PBEsol, quasi-harmonic to first order, at constant pressure, with the electrons' part, if any predicts that ThRuSi3 (I4mm) has a constant-pressure heat capacity at room temperature calculated with PBEsol of 113.5 J/(mol K).

GGA-PBEsol gives rock-salt SrTe (Fm-3m) an average linear CTE at room temperature of 15.28 10⁻⁶/K, a Grüneisen parameter at room temperature of 1.454, a CP(T = 300 K) of 49.90 J/(mol K) and a standard entropy at 298.15 K of 91.56 J/(mol K).

r²SCAN, harmonic, at constant volume predicts that NbBe2B2 (I4/mmm) has a lattice specific heat at 298 K in the harmonic approximation (r2SCAN) of 80.0 J/(mol K).

GGA-PBEsol gives SiGeO4 (I41md) an average linear CTE at room temperature of 5.065 10⁻⁶/K, a Grüneisen parameter at room temperature of 1.257, a CP(T = 300 K) of 95.34 J/(mol K) and a standard entropy at 298.15 K of 66.96 J/(mol K).

r²SCAN+rVV10, harmonic gives AcTlTe2 (R3m) (element: Tl) an upper bound over lower bound of the lowest forbidden phonon frequency range (DFT-r2SCAN, 1 if there is none) of 1.11, a DFT-r2SCAN zero point energy of 13.3 meV atom⁻¹, a r2SCAN phonon entropy Sph(298 K) of 218.0 J/(mol K), a lattice specific heat at 298 K in the harmonic approximation (r2SCAN) of 98.8 J/(mol K), a r2SCAN Tl-projected mean phonon frequency ⟨ω⟩ of 40 cm⁻¹ and an RMS displacement of Tl along one axis at 298 K (r2SCAN+rVV10) of 0.167 angstrom.

GGA-PBEsol gives calcium digermanide (CaGe2) (P-3m1) a lowest zone-centre optic mode frequency (negative when imaginary) of 154.0 cm⁻¹, a CP(T = 300 K) of 72.39 J/(mol K) and a standard entropy at 298.15 K of 108.33 J/(mol K).

PBEsol, quasi-harmonic to first order, at constant pressure, with the electrons' part, if any gives IrGa2 (Cmcm) a constant-pressure heat capacity at room temperature calculated with PBEsol of 72.6 J/(mol K).

PBEsol, harmonic, at constant volume predicts that NaCs3Te2 (Cmcm) (element: Cs) has a harmonic lattice specific heat at 298 K computed with the PBEsol functional of 147.6 J/(mol K).

a learned potential, harmonic, at constant volume, on a structure that the potential relaxed and DFT didn't gives AgTe2 (Pa-3) a harmonic heat capacity at 298 K by a learned potential of 73.5 J/(mol K).

PBEsol, quasi-harmonic to first order, at constant pressure, with the electrons' part, if any predicts that CrB-type HfAl (Cmcm) has a constant-pressure heat capacity at room temperature calculated with PBEsol of 47.0 J/(mol K).

LDA predicts that Ca2TeSe (P4/mmm) has an average linear CTE at room temperature of 15.30 10⁻⁶/K, a Grüneisen parameter at room temperature of 1.566, a CP(T = 300 K) of 97.68 J/(mol K) and a standard entropy at 298.15 K of 150.28 J/(mol K).

GGA-PBEsol predicts that GaBNP (P3m1) has a lowest zone-centre optic mode frequency (negative when imaginary) of 155.8 cm⁻¹, an average linear CTE at room temperature of 3.736 10⁻⁶/K, a CTE perpendicular to c at room temperature of 4.120 10⁻⁶/K, an αc at room temperature of 2.968 10⁻⁶/K, a Grüneisen parameter at room temperature of 0.797 and a CP(T = 300 K) of 66.20 J/(mol K).

PBEsol, harmonic predicts that tantalum dihydride (TaH2) (P63mc) (element: H) has a PBEsol first phonon gap edge ratio (upper/lower, 1 if gapless) of 3.53, a phonon zero-point energy (ZPE) with the PBEsol functional of 162.0 meV atom⁻¹, a harmonic lattice entropy at 298 K from PBEsol phonons of 40.8 J/(mol K), a harmonic lattice specific heat at 298 K computed with the PBEsol functional of 30.6 J/(mol K), a H-projected mean phonon frequency from PBEsol of 1240 cm⁻¹ and a single-axis r.m.s. vibration amplitude of hydrogen at 298 K calculated with the PBEsol functional of 0.132 angstrom.

a learned potential, harmonic, on a structure that the potential relaxed and DFT didn't predicts that IrGdH2 (P63/mmc) (element: H) has a MLIP ratio of the top to the bottom of the first phonon gap (1 if gapless) of 5.03, a vibrational zero-point energy calculated with a machine learning force field of 129.5 meV atom⁻¹, a MLIP vibrational entropy S_vib at 298 K of 95.6 J/(mol K), a H-projected average phonon frequency ⟨ω⟩ (ML potential) of 1294 cm⁻¹ and a MLIP-predicted per-axis RMS thermal displacement of H atoms at 298 K of 0.146 angstrom.

PBEsol, harmonic gives Sn3Sc4 (I-43d) a PBEsol first phonon gap edge ratio (upper/lower, 1 if gapless) of 1.4, a phonon zero-point energy (ZPE) with the PBEsol functional of 28.6 meV atom⁻¹ and a harmonic lattice entropy at 298 K from PBEsol phonons of 246.4 J/(mol K).

LDA gives fluorite-type barium dichloride (BaCl2) a lowest zone-centre optic mode frequency (negative when imaginary) of 144.7 cm⁻¹, an average linear CTE at room temperature of 18.68 10⁻⁶/K, a Grüneisen parameter at room temperature of 1.648, a CP(T = 300 K) of 74.13 J/(mol K) and a standard entropy at 298.15 K of 117.60 J/(mol K). In experiments on BaCl2 (Pnma), the heat capacity is 75.1 J/(mol K) (298.15 K) and the standard entropy is 123.68 J/(mol K).

r²SCAN, quasi-harmonic to first order, at constant pressure gives rock-salt ZrC (Fm-3m) a heat capacity at constant pressure at room temperature (r2SCAN) of 38.4 J/(mol K). Experiment gives ZrC (Fm-3m) a heat capacity of 37.9 J/(mol K) (298 K).

PBEsol, harmonic gives CsWTc2As3 (P21/m) a PBEsol first phonon gap edge ratio (upper/lower, 1 if gapless) of 1, a phonon zero-point energy (ZPE) with the PBEsol functional of 29.7 meV atom⁻¹ and a harmonic lattice entropy at 298 K from PBEsol phonons of 254.8 J/(mol K).

a learned potential, harmonic, at constant volume, on a structure that the potential relaxed and DFT didn't gives YCsCN2F2 (Pnma) a harmonic heat capacity at 298 K by a learned potential of 137.9 J/(mol K).

PET-OMAD-S (machine-learned potential) gives PtRu2 (P-3m1) a lowest zone-centre optic mode frequency (negative when imaginary) of 83.37 cm⁻¹, an average linear CTE at room temperature of 7.310 10⁻⁶/K, a CTE perpendicular to c at room temperature of 8.204 10⁻⁶/K, an αc at room temperature of 5.524 10⁻⁶/K, a Grüneisen parameter at room temperature of 2.304 and a CP(T = 300 K) of 71.73 J/(mol K).

GGA-PBEsol predicts that Rb2PdC2 (P-3m1) has a standard entropy at 298.15 K of 187.25 J/(mol K).

harmonic phonons (r²SCAN+U, with PBEsol+U's Born charges) gives ZnFe6O7 (R-3) a r2SCAN+U top-to-bottom frequency ratio of the first phonon gap (1 if gapless) of 1, an E_ZPE (r²SCAN+U) of 53.2 meV atom⁻¹, a r2SCAN+U vibrational entropy S_vib at 298 K of 307 J/(mol K) and a harmonic isochoric heat capacity at 298 K from r2SCAN with a Hubbard U correction of 294 J/(mol K).

GGA-PBEsol predicts that β-lutetium orthoborate (LuBO3) has a lowest zone-centre optic mode frequency (negative when imaginary) of 97.53 cm⁻¹, an average linear CTE at room temperature of 2.203 10⁻⁶/K, a Grüneisen parameter at room temperature of 0.403, a CP(T = 300 K) of 82.50 J/(mol K) and a standard entropy at 298.15 K of 90.25 J/(mol K). As measured, it has a linear thermal expansion coefficient of 1.5 10⁻⁶/K (calcite, along a).

PBEsol+Gutzwiller predicts that rhombohedral NiLaO3 has a ratio of the Gutzwiller effective mass to the band mass of 1.22, a Sommerfeld coefficient γ per formula unit in the Gutzwiller approximation of 5.2 mJ/(mol K²) and an RMS local magnetic moment along one axis on the most magnetic site (Gutzwiller approximation) of 1.22 μB. In experiments on it, the Sommerfeld coefficient is 11.7 mJ/(mol K²) (on a single crystal).